With r²SCAN+rVV10, we obtain for monoclinic Li3TaO4 (space group C2/m) a volume of 10.6 A^3/atom. Experiment gives Li3TaO4 (C2/c) a volume of 9.39 Å³/atom (diffraction).
Calculations on hexagonal LaAuGa (space group P6_3/mmc) with GGA-PBEsol yield a DOS near EF (about ±0.2 eV) of 0.724 states/eV per atom, a G_Hill of 37.21 GPa, a VRH Young's modulus of 96.66 GPa, a direction-averaged ωp of 4.347 eV, an ab-plane unscreened plasma frequency of 3.553 eV and an ωp ∥ c of 5.607 eV.
With r²SCAN, we obtain for NaSn2Br5 (space group C2/c) an ε_inf of 4.83.
With r²SCAN, we obtain for a free-standing 2D crystal of Sb2Se2Te (2L, parallel orientation, Se eclipsing Se) (remark: doubtful) an IP of 4.62 eV.
With HSE, we obtain for cubic Ba2GaTaO6 (space group Fm-3m) a calculated band gap of 5.53 eV.
Calculations on alpha-Mg3Sb2 with GGA-PBEsol yield a frequency of the lowest Γ-point optical mode (negative values denote imaginary frequencies) of 74.65 cm-1.
Calculations on rhombohedral NaCu3Te2 (space group R-3m) with r²SCAN yield a static k value of 21.8.
Calculations on LaRh3Be2 (space group P6/mmm) with r²SCAN yield a volumetric mass density of 8.75 g/cm³, an energy relative to the most stable decomposition products of -3 meV atom⁻¹ and a DOS(EF) of 0.41 per eV per atom.
Calculations on tetragonal UTiPN (space group P4/nmm) with r²SCAN+rVV10 (remark: the magnetic order is undecided) yield a magnetic moment per atom of 0.34 Bohr magnetons per atom.
Calculations on orthorhombic MgAl7P7Te (space group Pmc2_1) with r²SCAN yield a volumetric mass density of 2.65 g/cm³, an energy relative to the most stable decomposition products of 50 meV atom⁻¹ and an E_coh per atom of 4.04 eV/atom.
With r²SCAN, we obtain for trigonal Li2VF6 (space group P-3m1) a spin polarization near the Fermi level of 100 % and a largest local magnetic moment (spin contribution) of 1.005 μB.
Calculations on cubic Cs2TeI6 (space group Fm-3m) (under an applied pressure of 2 GPa) with HSEsol yield a calculated minimum direct energy gap of 2.081 eV.
Calculations on monoclinic BiAl(BO3)2 (space group C2) with HSE yield a calculated Eg (direct) of 5.94 eV, a volumetric mass density of 4.09 g/cm³ and an energy relative to the most stable decomposition products of 2 meV atom⁻¹.
Calculations on Zr2CCl2 (space group P-3m1) with r²SCAN+rVV10 yield a volumetric mass density of 4.81 g/cm³, an energy relative to the most stable decomposition products of -127 meV atom⁻¹, an E_coh per atom of 6.25 eV/atom and a DOS(EF) of 0.28 per eV per atom.
With DFT-LDA, we obtain for trigonal HgZnSe2 (space group P3m1) a G_Hill of 20.06 GPa, a VRH Young's modulus of 54.29 GPa, an elastic constant C11 of 84.27 GPa, an elastic constant C12 of 48.56 GPa, an elastic constant C13 of 44.31 GPa and an elastic constant C33 of 116.8 GPa.
Calculations on TaTiMo (space group P3m1) with r²SCAN yield a DOS near EF (about ±0.2 eV) of 1.005 states/eV per atom, a G_Hill of 65.38 GPa, a VRH Young's modulus of 175.8 GPa, an elastic constant C11 of 267.4 GPa, an elastic constant C12 of 173.6 GPa and an elastic constant C13 of 139.3 GPa.
With r²SCAN, we obtain for Fe2SiP (space group P21) a maximum atomic magnetic moment μ_max of 0.66 μB, a saturation magnetisation μ_0M_s of 0.27 T, a modulus of the electron spin polarization P(EF) of 1 % and an energetic preference for ferromagnetism over the lowest-lying alternative ordering of 21 meV per magnetic atom.
Calculations on rhombohedral LiVCl3 (space group R3c) with r²SCAN yield a volumetric mass density of 2.80 g/cm³, an energy relative to the most stable decomposition products of 33 meV atom⁻¹ and an E_coh per atom of 3.85 eV/atom.
With GGA-PBE, we obtain for tetragonal UAu2Si2 (space group I4/mmm) a volumetric mass density of 12.28 g/cm³, an energy relative to the most stable decomposition products of 17 meV atom⁻¹, an E_coh per atom of 4.55 eV/atom and a DOS(EF) of 1.28 per eV per atom.
With GGA-PBE, we obtain for trigonal CaLa2MgAl2 (space group P-3m1) a volumetric mass density of 3.88 g/cm³, an energy relative to the most stable decomposition products of 19 meV atom⁻¹, an E_coh per atom of 3.41 eV/atom and a DOS(EF) of 0.41 per eV per atom.
Calculations on orthorhombic Ba2Ge5Si (space group Amm2) with r²SCAN+rVV10 yield a calculated band gap of 0.00 eV.
Calculations on MgRuP2 (space group R3m) (at 1 GPa) with PW91 yield a DOS near EF (about ±0.2 eV) of 0.860 states/eV per atom and an average band velocity magnitude at EF of 3.390 10⁵ m/s.
Calculations on Sb2Te3 (space group C2/c) with r²SCAN+D4 yield a volumetric mass density of 6.58 g/cm³, an energy relative to the most stable decomposition products of 139 meV atom⁻¹ and a DOS(EF) of 0.27 per eV per atom. In the lab, Sb2Te3 (R-3m) shows a density of 6.57 g/cm³.
With r²SCAN+U, we obtain for Sr2MnMoO6 (space group P21/c) a spin polarisation of the current along its most favourable direction of 0.0 %, a maximal altermagnetic spin-splitting energy of 0.00 eV, an average AM spin splitting of 0.000 eV and an energy gain of the most stable altermagnetic configuration over the lowest non-altermagnetic one of -3.4 meV per magnetic atom.
Calculations on RbClF2 (space group R-3m) with r²SCAN yield a magnetic moment per atom of 0.00 Bohr magnetons per atom.
Calculations on hexagonal Cu3AlSn (space group P-6m2) with r²SCAN yield a r2SCAN electron-phonon resistivity at 300 K in the lowest-resistivity direction of 5.95 μΩ cm, a maximum-to-minimum directional resistivity ratio from the r²SCAN functional of 1.2, a Ziman resistivity ρe-ph at T = 77 K (r²SCAN) of 1.11 μΩ cm, a temperature coefficient of resistivity (TCR) due to electron-phonon scattering at 300 K, calculated with r2SCAN of 0.357 % per K, a Drude momentum relaxation time at T = 300 K calculated with r²SCAN of 18.1 fs and a r2SCAN plasma frequency of 6.55 eV.
Calculations on tetragonal NbWC (space group P4/nmm) with GGA-PBE yield a DOS near EF (about ±0.2 eV) of 0.469 states/eV per atom.
With r²SCAN, we obtain for tetragonal K2NbSbO6 (space group I4/mmm) an ε_inf of 4.54, a lowest optical phonon frequency ω_opt(Γ) of 121 cm-1, a highest optical phonon frequency for q → 0 including the nonanalytic term of 862 cm-1 and an average polar-mode frequency ⟨ω⟩ of 200 cm-1.
With GGA-PBE, we obtain for monoclinic Cs6Cu2F9 (space group Cm) a volumetric mass density of 4.11 g/cm³, an energy relative to the most stable decomposition products of 52 meV atom⁻¹ and an E_coh per atom of 3.56 eV/atom.
Calculations on orthorhombic La2B3C5 (space group Amm2) with r²SCAN yield a volumetric mass density of 5.39 g/cm³, an energy relative to the most stable decomposition products of 99 meV atom⁻¹, an E_coh per atom of 6.79 eV/atom and a DOS(EF) of 0.24 per eV per atom.
Calculations on rock-salt YS (space group Fm-3m) (-1% uniaxial strain along [110]) with PET-OMat-S (machine-learned potential) yield a frequency of the lowest Γ-point optical mode (negative values denote imaginary frequencies) of 280.6 cm-1.
Calculations on cubic Na2Te (space group Fm-3m) with GGA-PBE yield a calculated minimum direct energy gap of 1.857 eV.